We ran RPBE on cubic ordered Nb0.5Ta0.5Mo in Fm-3m (using the NbWMo2 cell parameters) and found that its density of states within about 0.2 eV of the Fermi energy is 0.568 states/eV per atom and its Fermi velocity averaged over the Fermi surface is 8.258 10⁵ m/s. When trigonal NiRb2Cl6 in P-3m1 is calculated with DD-r²SCANH with spin-orbit coupling, the E_g^dir − E_g (DD-r2SCANH) is 0.07 eV. We ran LDA (VWN) on orthorhombic ZnNaHCl2 in Pmmm (under 10 GPa pressure) and found that its calculated lowest direct band-gap energy E_dir is 3.201 eV. When the H/Ge4Si1/H slab under 1% compressive strain with a sheet hole density of 1.5×10¹³ cm⁻² is calculated with VASP (PBE, rigid bands), the Stark shift of the band gap is 26 meV, the gate voltage is -0.747 V and the capacitive equivalent thickness is 1.79 nm. When La2Rh4As3P in P-4m2 is calculated with r2SCAN meta-GGA, the total magnetic moment per atom is 0.00 μ_B/atom. We ran PW91 on orthorhombic Bi2Y in Cmce (using the LaBi2 cell parameters) and found that its density of states within about 0.4 eV of the Fermi energy is 0.455 states/eV per atom. When trigonal ordered Ga0.5Al0.5N in P3m1 ((0001) in-plane biaxial strain of +1.2%) is calculated with DFT (PBEsol), the strain along the (0001) plane normal is -0.622 %. We ran optB88-vdW on hexagonal Be in P63/mmc (ε_[0001] = +2.4%, uniaxial) and found that its density of states within about 0.2 eV of the Fermi energy is 0.056 states/eV per atom, its orientationally averaged unscreened plasma frequency is 5.244 eV, its Drude ħω_p (ab-plane component) is 5.591 eV, its Drude plasma frequency for light polarized along c is 4.470 eV, its direction-averaged resistivity scaling figure of merit (ρ_0λ) is 22.29 10⁻¹⁶ Ω m² and its (ρλ)_ab is 20.17 10⁻¹⁶ Ω m². When triclinic CaCO3 in P-1 is calculated with HSE06 hybrid DFT, the calculated minimum vertical gap between the valence and conduction bands is 7.04 eV. We ran HSE06 hybrid DFT on orthorhombic HfMnCsAsS2 in Cmcm and found that its calculated minimum vertical gap between the valence and conduction bands is 0.92 eV. We ran r2SCAN meta-GGA on tetragonal ordered Ta0.5Nb0.5C in P4/mmm and found that its cell parameter a is 3.166 Å, its unit cell dimension c is 4.459 Å, its ρ_calc is 11.06 g/cc and its mean distance to the closest neighbouring atom is 2.229 Å. When orthorhombic TiCu2BaSe4 in Pma2 is calculated with HSEsol, the formation energy from the elements is -1.22 eV per atom. We ran r²SCAN+rVV10 on hexagonal Ba2K5P3 in P63/mmc and found that its formation energy from the elements is -0.68 eV per atom. We ran DFT (PBE) on H–Si(O)–S–Si–Cl dimers at +0.5% strain and found that its strain and steric energy is 1.24 eV per dimer and its ionization potential (IP) is 5.47 eV. We ran r2SCAN meta-GGA on trigonal TiLi2Cl6 in P-31m and found that its calculated bandgap energy is 2.09 eV. We ran PET-OMAD-S (machine-learned potential) on rhombohedral ordered Cd0.5Zn0.5Te in R3m and found that its single-crystal elastic constant C44 is 16.30 GPa, its Hill-averaged Poisson ratio is 0.308, its aggregate compressional wave velocity V_P is 3.391 km/s, its shear sound speed (polycrystalline) is 1.785 km/s and its Θ_D (elastic) is 189.1 K. We ran DFT (PBEsol) on tetragonal ordered AlP0.5Sb0.5 in P-4m2 (under 4 GPa pressure) and found that its cell parameter a is 4.036 Å, its unit cell dimension c is 5.718 Å, its ρ_calc is 3.685 g/cc, its mean distance to the closest neighbouring atom is 2.428 Å, its minimum first-shell coordination distance d_min of Al is 2.379 Å and its longest Al–neighbour distance in the first coordination sphere is 2.575 Å. When monoclinic Ni2TaTe3 in P21/m is calculated with PBEsol+DMFT at 600 K with a fixed double counting, the magnetic-ion share of the DMFT DOS at the gap edge where that share is smaller (0 if gapless or if a wide band sets the gap) is 0.0 %. We ran GFN1-xTB (tight binding) on cubic BAs ((001) in-plane biaxial strain of -1.2%) and found that its average volume per atom is 12.8 Å³/atom. As measured, unstrained BAs (F-43m) has a volume of 13.63 Å³/atom (diffraction). When monoclinic V3Mg2O6 in C2/m is calculated with r²SCAN+rVV10, the calculated bandgap energy is 0.25 eV. When LiLuO2 in I41/amd is calculated with r2SCAN meta-GGA, the ρ_calc is 7.45 g/cc, the decomposition energy (negative if stable) is 8 meV atom⁻¹ and the cohesion energy is 6.03 eV per atom. We ran Stillinger-Weber (force field) on wurtzite ZnS in P63mc (wurtzite starting geometry) and found that its average volume per atom is 19.7 Å³/atom. In experiments on it, the volume is 19.81 Å³/atom (diffraction). When an isolated sheet of monoclinic ordered Sb2Se1.5Te1.5 in C2/m (1L nanosheet) is calculated with MACE-MPA-0+D3(BJ) (machine-learned potential), the cleaving energy is 0.44 J/m^2. We ran r2SCAN meta-GGA on tetragonal Pd2CuF6 in P42/mnm and found that its ρ_calc is 5.45 g/cc, its decomposition energy (negative if stable) is 39 meV atom⁻¹ and its cohesion energy is 3.44 eV per atom. When TiZrN2 in P-6m2 is calculated with DFT (PBEsol) (remark: doubtful), the Fermi velocity averaged over the Fermi surface is 4.300 10⁵ m/s. When zinc-blende Si0.5Ge0.5 in F-43m (biaxially strained by -1.5% in the (001) plane, cell otherwise fixed) is calculated with PBE0, the calculated bandgap energy is 1.62 eV. Experiment gives Si0.5Ge0.5 (alloy, amorphous) an optical gap of 1.43 eV (film, hydrogenated a-Si,Ge:H, about 50 at.% Ge, magnetron sputtered, Tauc plot). When orthorhombic ReO3Br in Pmn21 is calculated with G0W0@r²SCAN, the calculated G0W0 band gap is 3.09 eV. We ran r²SCAN+rVV10 on orthorhombic InSeBr in Pmn21 and found that its average volume per atom is 31.3 Å³/atom. When B2 AgBr is calculated with r2SCAN meta-GGA, the formation energy from the elements is -0.28 eV per atom. Experiment gives AgBr (bromargyrite, Fm-3m) a formation enthalpy of -100.4 kJ/mol (298 K). When tetragonal SnCaRb2Po4 in I-42m is calculated with r²SCAN+rVV10, the average volume per atom is 39.6 Å³/atom. We ran DFT (PBEsol) on cristobalite-type BAsO4 in I-4 and found that its K_0 is 52 GPa. In experiments on it, the bulk modulus is 49 GPa (powder, high-pressure X-ray diffraction). When Ruddlesden-Popper SnBa2O4 in I4/mmm (ε_[001] = -0.8%, uniaxial) is calculated with PET-OMat-S (machine-learned potential), the lattice thermal conductivity (κ_xx + κ_yy + κ_zz)/3 at 300 K is 4.045 W/m·K, the κ_L (⊥ c, 300 K) is 4.575 W/m·K, the c-axis component of the lattice thermal conductivity tensor at 300 K is 2.983 W/m·K and the mean phonon thermal conductivity κ_ph at 300 K, excluding phonon-isotope scattering is 4.058 W/m·K.